Computed values

Formula  Symmetry  observed  Theory  Result
ZrSnO4  P21/c  -  PET-OMAD-S (machine-learned potential)  wavenumber of the lowest-lying optical phonon at the Brillouin zone centre (negative if imaginary) 73.61 cm⁻¹; isotropically averaged linear thermal expansion coefficient (TEC) at 300 K 3.517 ppm/K; Gruneisen gamma at 300 K 0.775; heat capacity Cp at 300 K 116.28 J/(mol K); entropy at 298.15 K 116.04 J/(mol K)
AlB2  P6/mmm  heat capacity 43.64 J/(mol K) (AlB2 type)  DFT-LDA  wavenumber of the lowest-lying optical phonon at the Brillouin zone centre (negative if imaginary) 301.9 cm⁻¹; isotropically averaged linear thermal expansion coefficient (TEC) at 300 K 8.836 ppm/K; linear thermal expansivity normal to the c-axis at 300 K 5.664 ppm/K; αc at 300 K 15.18 ppm/K; Gruneisen gamma at 300 K 1.636; heat capacity Cp at 300 K 47.91 J/(mol K)
Cu3Au-type ScIr3  -  -  DFT (r2SCAN)  wavenumber of the lowest-lying optical phonon at the Brillouin zone centre (negative if imaginary) 122.5 cm⁻¹; isotropically averaged linear thermal expansion coefficient (TEC) at 300 K 8.049 ppm/K; Gruneisen gamma at 300 K 2.397; heat capacity Cp at 300 K 99.08 J/(mol K); entropy at 298.15 K 143.76 J/(mol K)
CdBeSe2  Cm  -  DFT (PBEsol)  wavenumber of the lowest-lying optical phonon at the Brillouin zone centre (negative if imaginary) 37.96 cm⁻¹; average ε∞ 7.013; isotropically averaged linear thermal expansion coefficient (TEC) at 300 K 6.249 ppm/K; Gruneisen gamma at 300 K 0.696; heat capacity Cp at 300 K 89.24 J/(mol K); entropy at 298.15 K 131.40 J/(mol K)
IrIn2  Fm-3m  -  DFT (PBEsol)  wavenumber of the lowest-lying optical phonon at the Brillouin zone centre (negative if imaginary) 146.8 cm⁻¹; isotropically averaged linear thermal expansion coefficient (TEC) at 300 K 9.396 ppm/K; Gruneisen gamma at 300 K 1.779; heat capacity Cp at 300 K 74.73 J/(mol K); entropy at 298.15 K 123.84 J/(mol K)
PtSi  P4/nmm  PtSi (Pnma): linear thermal expansion coefficient 14 10⁻⁶/K (298 K), linear thermal expansion coefficient 12.9 10⁻⁶/K (along c, from room temperature to about 950 K, by x-ray diffraction, on a powder)  PET-OMAD-S (machine-learned potential)  wavenumber of the lowest-lying optical phonon at the Brillouin zone centre (negative if imaginary) 103.0 cm⁻¹; isotropically averaged linear thermal expansion coefficient (TEC) at 300 K 8.988 ppm/K; linear thermal expansivity normal to the c-axis at 300 K 7.521 ppm/K; αc at 300 K 11.92 ppm/K; Gruneisen gamma at 300 K 1.974; heat capacity Cp at 300 K 46.16 J/(mol K)
Sc2AlN3  Immm  -  PET-OMAD-S (machine-learned potential)  wavenumber of the lowest-lying optical phonon at the Brillouin zone centre (negative if imaginary) 140.4 cm⁻¹; isotropically averaged linear thermal expansion coefficient (TEC) at 300 K 10.39 ppm/K; Gruneisen gamma at 300 K 2.246; heat capacity Cp at 300 K 112.86 J/(mol K); entropy at 298.15 K 90.18 J/(mol K)
CdMg2S3  I-4m2  -  DFT (PBEsol)  wavenumber of the lowest-lying optical phonon at the Brillouin zone centre (negative if imaginary) 67.51 cm⁻¹; isotropically averaged linear thermal expansion coefficient (TEC) at 300 K 4.311 ppm/K; Gruneisen gamma at 300 K 0.480; heat capacity Cp at 300 K 134.22 J/(mol K); entropy at 298.15 K 175.92 J/(mol K)